First-principles data

r2SCAN+rVV10 run on C4H4B2N20 [P-1] finished: E above hull = 525 meV atom⁻¹, atomization energy per atom = 4.72 eV atom⁻¹, theoretical density = 1.71 g/cc
GGA-PBEsol run on BaIrNiCu [R3m], -0.8% biaxial strain in the (0001) plane (remark: without LO-TO splitting) finished: maximum zone-center phonon frequency (no LO-TO splitting) = 252 cm^-1
r²SCAN run on Ag3Sn2Si3P6 [I-43m] finished: slope of Eg versus pressure = -30.5 meV/GPa, calculated V(dE_g/dV) = 2.32 eV, calculated derivative of the smallest direct gap with respect to ln V = 2.60 eV, bulk modulus (K) = 76.2 GPa
r²SCAN run on SrSiF6 (strontium hexafluorosilicate) [R-3m] finished: bulk/shear modulus ratio = 2.24, longitudinal acoustic velocity = 5.27 km s⁻¹, shear-wave speed cs = 2.79 km s⁻¹, mean sound velocity vm = 3.11 km s⁻¹, T_Debye = 409 K, κ_min = 1.2 W m-1 K-1
r²SCAN run on intermetallic La2AgSn3 [Fmmm] finished: real relative permittivity (n² − k²) at 633 nm = 0.72, Im(ε) at 633 nm = 20
r²SCAN run on Zr5Bi3S [P63/mcm] finished: width of the hyperbolic frequency range = 0.00 eV, average interband ε₂ between 800 and 2500 nm = 41
r2SCAN+rVV10 run on potassium gallium phosphide K6GaP5 [Pmmn] finished: electron effective mass along the c axis = 0.28 m0, effective mass of electrons along the crystallographic b axis = 0.58 m0, electron effective mass along the a axis = 0.63 m0
HSE run on SmMgGa [P-62m], electrons finished: thermopower S with 1e+18 carriers/cm³ at 900 K = -31 uV/K, thermopower S with 1e+19 carriers/cm³ at 900 K = -31 uV/K, thermopower S with 1e+20 carriers/cm³ at 900 K = -36 uV/K, thermopower S with 1e+21 carriers/cm³ at 900 K = -56 uV/K
r²SCAN run on barium strontium magnesium oxide Ba2SrMgO [P4/mmm], neutral point defect v_O, 30-atom simulation cell finished: avg. 1NN radial relaxation around the defect (+ outward, − inward) = 0.197 Å, max. displacement of host atoms = 0.400 Å
r2SCAN shifted to the HSE06 gap run on mercury cadmium fluoride HgCd2F6 [P42/mnm] finished: photon energy at which the direct absorption coefficient reaches 1 μm⁻¹ = 4.63 eV, calculated offset of the absorption onset above the band gap = 0.86 eV, photon energy at which the direct absorption coefficient reaches 10 μm⁻¹ = 5.75 eV, direct optical absorption coefficient α at λ = 589 nm = 0.00 per μm, photovoltaic efficiency limit of a 0.5 μm film from direct optical transitions = 0.0 %
rVV10 run on Zr3SSe5 [P3m1], P = 1 GPa finished: lowest optical phonon frequency at Γ (imaginary shown as negative) = 24.84 cm^-1
r²SCAN run on scandium oxide Sc2O [I41/amd] finished: shear modulus μ = 74 GPa, Young's modulus (Y) = 185 GPa
GGA-PBEsol run on Ag2GeO3 [Cc] finished: conduction-band effective mass = 0.52 m0
r²SCAN run on intermetallic MgIrGa [I212121], 193Ir nuclear gamma resonance (NGR) spectrum finished: δ(Ir) relative to metallic Ir = -0.28 mm/s
PET-MAD-S 1.6 (machine-learned potential) run on tantalum titanium molybdenum silicide TaTiMo2Si4 [Pm] finished: lowest optical phonon frequency at Γ (imaginary shown as negative) = 130.3 cm^-1
rVV10 run on tetragonal dimanganese antimonide [P4/nmm] finished: formation enthalpy = 0.12 eV atom⁻¹ [observed: formation enthalpy -0.09535 eV/atom (powder, 298 K, high-temperature direct synthesis calorimetry)]